Calculated properties

Bi1 Cs2 Cu3 F11 (space group Cm)
functional: r²SCAN+U
largest atom-resolved magnetic moment: 0.81 μ_B
saturation magnetization: 0.00 T
energy advantage of parallel spin alignment over the best alternative arrangement: -24 meV per magnetic atom

Ac1 Ag2 B1 Se4 (space group I222)
functional: PBEsol
formation enthalpy: -0.71 eV/atom

Cs4 Cu1 K1 O2 Se1 (space group P4/mmm)
functional: LAK
mean atomic volume: 35.5 Å³ per atom

amorphous In82W18 oxide
functional: r²SCAN+rVV10
remark: a learned potential made the glass
specific heat capacity in the harmonic approximation at 100 K: 0.160 J/g·K
specific heat capacity in the harmonic approximation at 150 K: 0.228 J/g·K
specific heat capacity in the harmonic approximation at 200 K: 0.280 J/g·K
specific heat capacity in the harmonic approximation at 250 K: 0.318 J/g·K
specific heat capacity in the harmonic approximation at room temperature: 0.345 J/g·K
specific heat capacity in the harmonic approximation at 400 K: 0.380 J/g·K

Cu1 O7 Sc4 (space group C2/m)
functional: HSE06
average DOS within approximately ±0.4 eV of the Fermi level: 0.047 states/eV per atom

La1 O6 Sr2 W1 (space group C2/m)
functional: r²SCAN+U and HSE06
static k value: 36.2

As1 Ba2 Ga1 Ge1 (space group P2_1/m)
functional: r²SCAN+rVV10
plasma frequency: 0.26 eV
Fermi-surface rms average of v_F: 2.27 ×10⁵ m/s
lowest plasma frequency ω_p: 0.12 eV
highest plasma frequency ω_p in any direction: 0.39 eV
ρλ along the most favorable axis: 957 ×10⁻¹⁶ Ω m²

BiScO3 (space group R-3), carriers: electrons
functional: HSE06
smallest principal electron effective mass (HSE06): 0.43 m_0
maximum eigenvalue of the electron effective mass tensor at the HSE06 level: 2.78 m_0
assured HSE06 electron DOS effective mass: 1.53 m_0
electron complexity factor (HSE06): 2
assured Fermi surface complexity factor for electrons from HSE06: 2
HSE06 minimum direct CB1–CB2 splitting near the CBM: 1.41 eV

BiOS (space group I4/mmm), electrons
functional: r²SCAN with spin–orbit coupling
remark: The undoped crystal's own electrons and holes change the coefficient by 10 μV/K or more up to 10¹⁸ per cm³ at 600 K and up to 10¹⁹ at 900 K, and the second set's often at heavier doping and lower temperature too. Those values hang on the gap, and on giving electrons and holes the same relaxation time. r2SCAN usually makes a gap too narrow. HSE06 gives these bands a gap of 0.92 eV
thermoelectric power at room temperature and a carrier density of 1e+18 cm⁻³: -406 μV K⁻¹
thermoelectric power at room temperature and a carrier density of 1e+19 cm⁻³: -212 μV K⁻¹
thermoelectric power at room temperature and a carrier density of 1e+20 cm⁻³: -61 μV K⁻¹

K2GaBiO4 (space group P2/m)
functional: vdW-DF3-opt2
polycrystalline transverse sound velocity: 2.611 km s⁻¹
θ_D from the mean sound velocity: 352.9 K

Mg4 Na1 P3 (space group R-3m)
functional: r²SCAN shifted to the HSE06 gap
calculated absorption threshold measured from the band-gap energy: 0.50 eV
direct optical absorption onset E_onset at 10 μm⁻¹: 3.38 eV
direct absorption coefficient at 589 nm: 0.00 per μm
ideal solar cell efficiency η (thickness L = 0.5 μm, direct absorption): 10.1 %

Cu1 O6 P2 (space group C2/c)
functional: HSE06
max abs(m) in Cu atomic spheres: 0.81 μ_B

Ba1 Ca2 Rh1 Sr1 (space group P4/mmm)
functional: r²SCAN
magnitude of C_Q(Ca): 4.07 MHz
max. NQR freq. (Ca): 0.872 MHz

BeMoN2 (space group R3m)
functional: r²SCAN
theoretical density: 6.28 g/cm^3
E_hull (compound itself excluded from the hull): -76 meV/atom
cohesive energy: 5.66 eV/atom

Nb1 P2 Ta1 (space group Pmm2), +0.75% biaxial strain in the (010) plane
functional: PBEsol
lowest optical-branch frequency at the BZ center (negative for an imaginary mode): 82.71 1/cm

C9H8CuN4O3 (space group P-1)
functional: r²SCAN+rVV10
formation enthalpy: -0.14 eV/atom

MgCo2BiO6 (space group R3), -2% biaxial strain in the (0001) plane
functional: r²SCAN
lattice parameter a: 5.076 Å
cell parameter along the c axis: 13.30 Å
theoretical density: 7.507 g/cm^3
average nearest-neighbor distance ⟨d_NN⟩: 1.932 Å
shortest Mg–neighbor distance in the first coordination shell: 2.053 Å
maximum distance from Mg to its first-shell neighbors: 2.106 Å

CuHg2BS4 (space group I-4), at 300 K
functional: r²SCAN
a-axis lattice thermal conductivity: 0.94 W m⁻¹ K⁻¹
lattice thermal conductivity κ_l in the b direction: 0.94 W m⁻¹ K⁻¹
κ_lat (c axis): 0.59 W m⁻¹ K⁻¹

As3 Be2 P1 Si2 (space group C2)
functional: r²SCAN
remark: signs depend on the cell's orientation
frequency-doubling coefficient d16: 20.7 pm/V
frequency-doubling coefficient d14: -17.0 pm/V
frequency-doubling coefficient d23: -16.2 pm/V
frequency-doubling coefficient d22: 2.78 pm/V

Tl2Hg3Se4 (space group C2/c)
functional: r²SCAN
calculated energy band gap: 1.43 eV
measured: optical gap = 1.57 eV (at an unstated temperature)

Pt4 Rh4 Ti1 (space group Cm)
functional: r²SCAN
CIELAB lightness L*: 88
a* value: 0.00
color parameter b*: 1
C* (CIELAB color): 1

Cs4 Cu1 Rb1 Sb2 (space group R-3m), +2% uniaxial strain along [1-100]
functional: B3LYP
calculated lowest direct band-gap energy E_dir: 1.875 eV

hcp Ag (space group P63/mmc)
functional: r²SCAN
plasma frequency: 9.31 eV
Fermi-surface rms average of v_F: 14.7 ×10⁵ m/s
ρ·λ: 8.42 ×10⁻¹⁶ Ω m²
lowest plasma frequency ω_p: 9.26 eV
highest plasma frequency ω_p in any direction: 9.39 eV
ρλ along the most favorable axis: 8.28 ×10⁻¹⁶ Ω m²
measured: Ag (Fm-3m): plasma energy = 9.1 eV (300 K, infrared Drude fit)

γ-InSe (space group R3m), As on Se's site, site 3a at 0 0 0.28
functional: r²SCAN+rVV10 with HSE06 band edges
number of unpaired electrons (q = 0): 1
number of unpaired electrons (q = -1): 0.00

W/InAs(110) stack
functional: r²SCAN
γ_int: 1.91 J/m2

Sc3Sb2Te (space group I4/mmm)
functional: Ziman's formula (on r²SCAN's electron-phonon coupling, with PBEsol's spin-orbit correction)
d ln ρ_e-ph/dT at room temperature (r2SCAN, SOC-corrected where applicable): 0.364 % per K

Ag2 Cd1 Ga2 S8 Zn3 (space group P1), N replacing S, site 1a at 0.85 0.82 0.74
functional: r²SCAN with HSE06 band edges
ZPL energy for electron capture by the 0 charge state: 1.93 eV
structural relaxation energy after a defect of charge 0 captures an electron: 0.17 eV
PL band maximum ħω_max for radiative capture of a CBM electron in charge state 0: 1.76 eV
PL band width W(300 K) for electron capture by the 0 state: 0.22 eV

Hf1 Mg1 N2 (space group I4_1/amd)
functional: r²SCAN
ΔE_hull: 0.0 meV/atom
cohesive energy: 6.09 eV/atom
theoretical density: 8.59 g/cm^3
ΔH_f (incl. SOC): -1.678 eV/atom

Y-123 (Ba2YCu3O7), (010)-oriented surface, Cu3O4-terminated, with Ba2YO3 beneath
functional: r²SCAN
electron work function: 6.16 eV
measured: Ba2YCu3O7 (Pmmm): work function = 6.1 eV (approximate)

Ir2 P1 Y1 (space group I4_1/amd)
functional: r²SCAN
CIELAB lightness L*: 77
a* value: -3
color parameter b*: 2
C* (CIELAB color): 4

Mg1 Ta3 (space group P4/mmm)
functional: GAM
remark: without LO-TO splitting
top zone-centre optical mode: 316 1/cm

non-crystalline aluminum-hafnium-oxygen (25 at.% Al, 12.5 at.% Hf and 62.5 at.% O), Co replacing Hf
functional: HSE06
remark: this method failed its lab check; a learned potential made the glass; often metastable
σ of ε(-2/-3) − E_VBM over sites: 0.20 eV